First-principles data

With r²SCAN+rVV10 and r²SCAN, we obtain for stannous carbonate (space group Pnma) a strongest infrared line wavenumber of 1499 1/cm, an absolute infrared intensity of the most intense band of 1969 km/mol, a ΣI_IR of 4129 km/mol and a highest infrared-active longitudinal optical mode frequency of 1608 1/cm.

With r²SCAN, we obtain for yttrium oxide sulfide (space group Immm) a V/N of 19.4 Å³/atom.

With HSE06 + SOC, we obtain for holes in BaTiN2 (space group No. 129) a 600 K Seebeck coefficient when doped to 1e+18 carriers per cubic centimeter of 729 μV/K, a 600 K Seebeck coefficient when doped to 1e+19 carriers per cubic centimeter of 531 μV/K, a 600 K Seebeck coefficient when doped to 1e+20 carriers per cubic centimeter of 333 μV/K and a 600 K Seebeck coefficient when doped to 1e+21 carriers per cubic centimeter of 140 μV/K.

With r²SCANh, we obtain for HgP$_{2}$ (space group P6$_{3}$/mmc) a ΔH$_{f}$ of 0.03 eV per atom.

With PBEsol, we obtain for Sn on the Al site ($\mathrm{Sn_{Al}}$) in Zr$_{5}$AlC$_{2}$ (space group P-6m2) (1 in 4) a ΔE$_{sub}$ of -0.99 eV.

Calculations on lithium titanium pyrophosphate (space group P2$_{1}$) with r²SCAN+U yield an E_above_hull of 0.0 meV/atom and a D$_{calc}$ of 2.83 g cm⁻³.

Calculations on hcp indium metal with r²SCAN yield an unscreened intraband plasma energy of 10.39 eV, a minimum principal-axis bare plasma energy ħω_p,min of 10.21 eV, an energy of the lowest-lying plasmon of 11.03 eV, a plasmonic quality factor −ε$_{1}$/ε$_{2}$ at 633 nm of 3.9, a solar absorptance of an opaque sample of 8 % and a T$_{lum}$ (film thickness 10 nm) of 15 %. Measurements on In (I4/mmm) find a plasma energy of 10.9 eV (unrestricted Drude plus two-Lorentz fit).

Calculations on gold(III) oxide chloride (space group R-3) with r²SCAN yield a G of 19.1 GPa, an elastic modulus (E) of 51.4 GPa, a Poisson's ratio ν of 0.34, a D$_{calc}$ of 7.08 g cm⁻³, an incompressibility K of 53.7 GPa and a universal anisotropy index A^U of 2.0.